Simulation summary

compound	space group	case	functional	result	expt.
NaGeSbO5	C2/c	-	the RPA on the volume (on PBEsol's orbitals)	V_0 (RPA) 12.27 Å3/atom	volume 12.40 Å³/atom (diffraction)
perovskite CsCaH3	Pm-3m	-	HSE06	calculated energy gap 4.3 eV	-
BaSi2S5	Fd-3m	-	r²SCAN	crystal density 2.89 g/cm3; decomposition energy (negative if stable) -25 meV/atom; cohesive energy (E_coh) 4.55 eV atom⁻¹	-
GdSeS	Cmce	-	r²SCAN+D3	average volume per atom 24 Å3/atom	-
Tl2AcInTe4	I-42m	-	r²SCAN+rVV10	crystal density 7.85 g/cm3; decomposition energy (negative if stable) 54 meV/atom; cohesive energy (E_coh) 3.51 eV atom⁻¹	-
B2 CaTl	-	-	PBEsol	crystal density 7.318 g/cm3; average nearest-neighbor distance 3.303 Å; lattice constant a 3.814 Å; average of the 8 shortest interatomic distances from the Tl site 3.303 Å	a = 3.86 Å (cP2)
Cs2Te2S	P2_1	-	r²SCAN, of the electrons alone, at long wavelengths	optical anisotropy Δn 0.713; n 2.375	-
Zr3Tc2OsSn3	P-62m	-	r²SCAN	heat of formation -0.4 eV atom⁻¹	-
Fe2TlP2	I4/mmm	-	r²SCAN	crystal density 6.46 g/cm3; cohesive energy (E_coh) 3.82 eV atom⁻¹; electronic DOS g(E_F) 0.381 per eV per atom	-
Sr4Bi3Te	Pm-3m	-	r²SCAN	magnetization M 0.0 μB per atom	-
ordered HgSe0.8Te0.2	I-4m2	+2% uniaxial strain along [001]	PBEsol	mean transverse normal strain -0.822 %	-
Lu2RuZn	P4/mmm	-	r²SCAN	ω_log (r2SCAN) 11.2 meV; intrinsic London penetration depth calculated with r²SCAN 43 nm; ξ_0 (clean limit, r2SCAN) 3514 nm; λ × mean-squared phonon energy 66 meV²	-
CrTi3N4	Pm-3m	-	r²SCAN	largest atomic magnetic moment 2.29 Bohr magnetons; magnetization 0.37 T; magnitude of the spin polarisation of the Fermi-level density of states 5 %; energy gain of the FM state over the most stable alternative spin configuration 34 meV per magnetic atom	-
PbHfO3	Pna21	-	r²SCAN	crystal density 10.21 g/cm3; cohesive energy (E_coh) 6.30 eV atom⁻¹	-
Be2B2O5	P2_1	-	DD-r²SCANH	excess of the smallest direct bandgap over the fundamental bandgap at the DD-r2SCANH level 0.36 eV	-
TiNbMo2	Fm-3m	-	PBEsol	Fermi-surface average of v_F 5.126 10⁵ m/s; VRH shear modulus G 47.02 GPa; Hill Young's modulus E_H 131.2 GPa; second-order elastic constant C11 307.6 GPa; second-order elastic constant C12 157.4 GPa; second-order elastic constant C44 34.06 GPa	-
Co2VN3	Cmc21	-	r²SCAN	crystal density 5.43 g/cm3; decomposition energy (negative if stable) 104 meV/atom; cohesive energy (E_coh) 5.10 eV atom⁻¹	-
BaRu2B2	I4/mmm	-	r²SCAN	crystal density 6.63 g/cm3; cohesive energy (E_coh) 5.77 eV atom⁻¹; electronic DOS g(E_F) 0.478 per eV per atom	-
Cs3RhClF5	C2/m	-	HSE06	calculated E_g^dir 4.24 eV	-
AgCuAs2S2	Pmn21	(100) surface, 7.8 Å film	SevenNet-l3i5 (machine-learned potential)	γ_surf 0.2 J m⁻²	-
LiIr3CuZn	P-6	-	PBE	average volume per atom 14 Å3/atom	-
Q-phase NaNbO3	-	-	r²SCAN+rVV10	heat of formation -2.8 eV atom⁻¹	NaNbO3 (Pbcm): formation enthalpy -1315.9 kJ/mol (298 K)
MnRhO4	Cmmm	-	r²SCAN	magnetization M 0.4 μB per atom	-
GeS	-	sheet, on the lattice of GeSe	HSE06	conduction band minimum below the vacuum level 3.3 eV	-